Q: What does HSE06 give for orthorhombic La2NiZn in No. 38 (P = 4.5 GPa)?
A: The volume per atom is 24 A^3/atom.

Task: estimate the PET-OMat-S (machine-learned potential) result for rhombohedral Ni4SeTe3 in No. 160.
Answer: volume per atom 22 A^3/atom

Task: estimate the BLYP result for monoclinic copper difluoride.
Answer: volume per atom 13 A^3/atom
Experiment gives it a volume of 11.45 Å³/atom (diffraction).

Q: What does r²SCAN+U give for triclinic Ca16Cr15AsO48 in No. 2?
A: The volume per atom is 10 A^3/atom.